## Zr3TaAl2C2 [P3m1]
DFT (r2SCAN) results
formation energy per atom: -0.70 eV atom⁻¹

## monoclinic Mn₃Cl₇F [Cm]
r2SCAN+U+rVV10 results
plasma frequency: 0.21 eV
√⟨v_F²⟩: 0.98 ×10⁵ m/s
lowest free-carrier plasma energy: 0.13 eV
maximum plasma frequency: 0.27 eV
ρλ product along the best axis: 877 ×10⁻¹⁶ Ω m²
spin polarization of the current: 100 %

## Fm-3m Al(111) on Fddd Ag2SO4(001)
r2SCAN+rVV10 results
shortest nearest-neighbour distance across the interface: 1.88 Å
dipole potential step across the interface: -0.675 eV

## trigonal MgBe₂N₂(10-12) surface [P-3m1], terminated by half a layer of Mg over Be, from the bulk band edges
DFT (r2SCAN) results
valence band maximum below the vacuum level: 3.59 eV

## monoclinic RbIn₃Br₆ [P2₁/c]
r2SCAN+rVV10 results
energy above the hull (EAH): 40 meV per atom
cohesive energy: 2.85 eV atom⁻¹
calculated density: 4.43 g/cm³

## orthorhombic ordered Ga₀.₆Al₀.₄P₀.₆Sb₀.₄ [Imm2], -1% biaxial strain in the (001) plane
DFT (PBEsol) results
volume per atom: 23.0 Å3/atom

## triclinic NaPO₃ [P-1]
hybrid DFT (HSE06) results
calculated electronic band gap: 7.20 eV

## Ni₂Si(001)/LaN(100) stack
r2SCAN+rVV10 results
shortest nearest-neighbour distance across the interface: 1.77 Å
dipole potential step across the interface: 2.17 eV

## Y2Cu3In [Fmmm]
DFT (r2SCAN) results
Y 4d contribution to N(EF) in states per eV per Y atom: 1.07
Cu 3d contribution to N(EF) in states per eV per Cu atom: 0.12
In 5s contribution to N(EF) in states per eV per In atom: 0.031
In 5p contribution to N(EF) in states per eV per In atom: 0.93

## non-crystalline Si₀.₄₁N₀.₂₁H₀.₃₈ (2.170 g/cm3)
r2SCAN+rVV10 results
remark: a learned potential made the glass
average Z*(H): -0.48 e
average Z*(N): -2.68 e
average Z*(Si): 1.83 e

## tetragonal NaHgPS₄ [I-4]
BEEF-vdW results
orientationally averaged effective hole mass (harmonic average): 1.534 m_0

## orthorhombic Pd₅Zn₂Si [Pbam]
DFT (r2SCAN) results
remark: metallic, and in good metals electrons carry most of the heat
bulk modulus divided by modulus of rigidity: 2.95
speed of sound (longitudinal): 4.89 km/s
vt: 2.36 km/s
mean sound velocity vm: 2.66 km/s
Debye temperature TD: 328 K
minimum lattice thermal conductivity: 0.92 W m⁻¹ K⁻¹

## GdRh2Si2 [I4/mmm]
revPBE results
unit-cell edge length a: 4.091 Å
unit-cell edge length c: 10.107 Å
expt.: a = 4.042, c = 9.986 Å (ThCr2Si2-type tetragonal, powder X-ray diffraction)

## monoclinic Ti₃Al₇ [C2/m]
MACE-MPA-0 (machine-learned potential) results
formation energy per atom: -0.41 eV atom⁻¹

## B4 MgSe, selenium vacancy defect (Vac_Se)
the study of a defect in DD-RSH-CAM (with r2SCAN+rVV10's lattice and size correction) results
DD-RSH-CAM acceptor ionisation energy of the defect, measured from the valence band edge: 4.52 eV
deepest defect level from the nearest band edge (DD-RSH-CAM): 1.85 eV
donor ionization energy of the anion vacancy relative to the conduction band edge from DD-RSH-CAM: 1.85 eV

## tetragonal HgTa₂O₆ [P4₂/mnm], +3% biaxial strain in the (001) plane
DFT (PBEsol) results
strain energy: 15.36 meV per atom
mean in-plane stress σ∥ (positive = tensile): 6.820 GPa

## orthorhombic AlSi [Pmma]
DFT (r2SCAN) results
formation energy per atom: 0.06 eV atom⁻¹

## tetragonal AlGaSe₅ [I-4], at 2 GPa
r2SCAN+D3(BJ)-ATM results
static k value: 20.9

## A15 Cr₃Ir
PBEsol+DMFT results
highest long-lived on-site d-electron moment in the paramagnetic (PM) phase: 0.462 Bohr magnetons
largest unscreened (instantaneous) d-shell local moment: 2.054 Bohr magnetons
effective mass enhancement: 1.429

## monoclinic CdBeTe₂ [Cm], electrons
HSE06+SOC results
Seebeck coefficient (1e+18 cm⁻³ doping, 900 K): -682 μV K⁻¹
Seebeck coefficient (1e+19 cm⁻³ doping, 900 K): -484 μV K⁻¹
Seebeck coefficient (1e+20 cm⁻³ doping, 900 K): -296 μV K⁻¹
Seebeck coefficient (1e+21 cm⁻³ doping, 900 K): -133 μV K⁻¹

## monoclinic Y₂Mo₄O₁₅ [P2₁/c], chlorine-on-oxygen substitution (Cl_O), site 4e at 0.28 0.65 0.08
hybrid DFT (HSE06) results
charge-state transition level (+1/0) referenced to the VBM: 3.45 eV
charge-state transition level (+1/0) under the CBM: 1.35 eV

## hexagonal LiCu₆Al [P-6m2]
DFT (r2SCAN) results
formation energy per atom: -0.12 eV atom⁻¹

## monoclinic V₃Ni₄As₄ [Pm]
DFT (r2SCAN) results
bulk modulus K: 138 GPa

## Mg8Au2Ga [Immm]
DFT (r2SCAN) results
absorption cross section per unit volume of a small sphere in water from 400 to 700 nm: 10 μm²/μm³
absorption cross section per unit volume of a small sphere in water from 700 to 1350 nm: 4.5 μm²/μm³